First-principles data

γ-FeSi2 by DFT (r2SCAN) -> formation energy from the elements -0.08 eV per atom; vs lab value: FeSi2 (Cmce): formation enthalpy = -18.6 kcal/mol (298 K)
Rh2Pt6Zn (space group C2/m, monoclinic) by DFT (r2SCAN) -> orbital-resolved DOS at EF for Rh 4d (eV⁻¹ per Rh atom) 1.73, orbital-resolved DOS at EF for Pt 5d (eV⁻¹ per Pt atom) 0.96, orbital-resolved DOS at EF for Zn 3d (eV⁻¹ per Zn atom) 0.018
CdZn2SSe2 (space group Cm), +1% uniaxial strain along [100] by PET-OMAD-S (machine-learned potential) -> strain energy Es 0.625 meV per atom, stress along the uniaxial loading direction (positive for tension) 0.846 GPa
La2PdS3 (space group C2/c, monoclinic), free holes by r2SCAN + spin-orbit coupling -> maximum power factor per unit relaxation time (PF/τ) at 300 K 15 ×10¹⁰ W/(m K² s), maximum power factor per unit relaxation time (PF/τ) at 600 K 23 ×10¹⁰ W/(m K² s), maximum power factor per unit relaxation time (PF/τ) at 900 K 27 ×10¹⁰ W/(m K² s)
Ca2Ag6Al3 (space group R-3c, rhombohedral) by DFT (r2SCAN) -> electric field gradient Vzz at Ca 0.91 ×10²¹ V/m², quadrupole asymmetry parameter for calcium 0.00, size of the Ca NMR quadrupolar coupling CQ 0.903 MHz, highest Ca NQR frequency 0.193 MHz, electric field gradient Vzz at Ag 8.95 ×10²¹ V/m², quadrupole asymmetry parameter for silver 0.74
Sr2Sc2Si2O (space group I4/mmm, tetragonal) by DFT (r2SCAN) -> calculated bandgap 0.00 eV
TiMoB2 (space group Amm2) by DFT (r2SCAN) -> electric field gradient Vzz at Ti 0.44 ×10²¹ V/m², quadrupole asymmetry parameter for titanium 0.27, size of the Ti NMR quadrupolar coupling CQ 2.64 MHz, highest Ti NQR frequency 0.560 MHz, electric field gradient Vzz at Mo 4.70 ×10²¹ V/m², quadrupole asymmetry parameter for molybdenum 0.43
NbSe2ICl (space group P-1) by r2SCAN+rVV10 -> conduction-band effective mass 1.30 m_0
Na2PdO2 (space group R-3m, rhombohedral) by hybrid DFT (HSE06) -> lowest zone-centre optic mode frequency (negative when imaginary) -206.1 cm⁻¹
L12 Fe3Al by DFT (r2SCAN) -> formation energy from the elements -0.17 eV per atom; vs lab value: Fe3Al (Fm-3m): formation enthalpy = -78 kJ/mol (assessed experimental data)
La4Ga3Ge (space group Pmm2, orthorhombic) by DFT (r2SCAN) -> K0 53 GPa
(112) Cu2Te3 surface (space group C2/m, monoclinic) by rev-vdW-DF2 -> γ_surf 0.41 J/m^2
ScAlGe (space group Cmcm, orthorhombic) by hybrid DFT (HSE06) -> formation energy from the elements -0.65 eV per atom
NaIn4I5 (space group I4/m, tetragonal) by r2SCAN+rVV10 shifted to the HSE06 gap -> n∞ 2.53, clamped-ion dielectric permittivity ε(∞) 6.41, optical constant n at 589 nm 2.99, long-wavelength birefringence 0.072, optical anisotropy Δn (589 nm) 0.210, direct absorption edge (α = 1 μm⁻¹) 2.12 eV
TiPt2Cu (space group I4/mmm, tetragonal) by DFT (r2SCAN) -> orbital-resolved DOS at EF for Ti 3d (eV⁻¹ per Ti atom) 0.88, orbital-resolved DOS at EF for Pt 5d (eV⁻¹ per Pt atom) 0.18, orbital-resolved DOS at EF for Cu 3d (eV⁻¹ per Cu atom) 0.11
YBi2ScO6 (space group R3) by hybrid DFT (HSE06) -> calculated minimum direct band gap 4.39 eV, calculated Eg^SOC 3.79 eV, calculated SOC-corrected minimum direct gap 3.88 eV